Simulation summary

AgAu₂GeTe₄ [I4̄2m]
functional: r2SCAN+rVV10
incompressibility: 57 GPa

Nb₂RuAu [P4/mmm]
functional: r²SCAN
incompressibility: 227 GPa

ZnNi₂IrO₆ [R3]
functional: r2SCAN+U
incompressibility: 170 GPa

Mg₂CuInS₄ [I4̄2m]
functional: GGA-PBEsol
incompressibility: 66 GPa

AuSb₂S₂ [P2₁/m]
functional: r2SCAN+rVV10
incompressibility: 21 GPa

Ni₂ZnSi [P4/mmm]
functional: r²SCAN
incompressibility: 180 GPa

LuScCu2Si2 [P-3m1], 1 + 1 superlattice
functional: SevenNet-0 (machine-learned potential)
incompressibility: 93 GPa

Sr₂Pd₅Cu₅ [Pmmm]
functional: r²SCAN
incompressibility: 111 GPa

LaAlO₃ [P1̄]
functional: r²SCAN
incompressibility: 110 GPa
observed: LaAlO3 (R-3c): bulk modulus = 190 GPa

Ca₂YPd₃ [Cmmm]
functional: r²SCAN
incompressibility: 66 GPa

SnPtS2Se2 [P-6m2]
functional: optB86b-vdW
incompressibility: 49 GPa

MgB [P6₃/mmc]
functional: r²SCAN
incompressibility: 80 GPa

Ca3Zn2Ge4 [C2/m]
functional: r²SCAN
incompressibility: 59 GPa

Nb₂CoGe [P2₁/m]
functional: r²SCAN
incompressibility: 176 GPa

Pd₃CuO [Pm3̄m]
functional: r²SCAN
incompressibility: 155 GPa

Mg₄Au₂Sn [R3̄m]
functional: r²SCAN
incompressibility: 59 GPa

Fe₅W(PO₄)₆ [P1]
functional: r2SCAN+U
incompressibility: 141 GPa

In₂GaBAs₄ [I4̄2m]
functional: r²SCAN
incompressibility: 73 GPa

TaMo₃ [Imma]
functional: r²SCAN
incompressibility: 257 GPa

Sr₂Ge₂Bi [Cmmm]
functional: r2SCAN+rVV10
incompressibility: 46 GPa

Ca2LaZn2Si2 [R-3m]
functional: r2SCAN+rVV10
incompressibility: 47 GPa

Y₂ScIn₂ [P4/mbm]
functional: r²SCAN
incompressibility: 64 GPa

HfH2Se [R3m]
functional: r²SCAN
incompressibility: 114 GPa

In₂TeSe₄ [I4/m]
functional: r2SCAN+rVV10
incompressibility: 25 GPa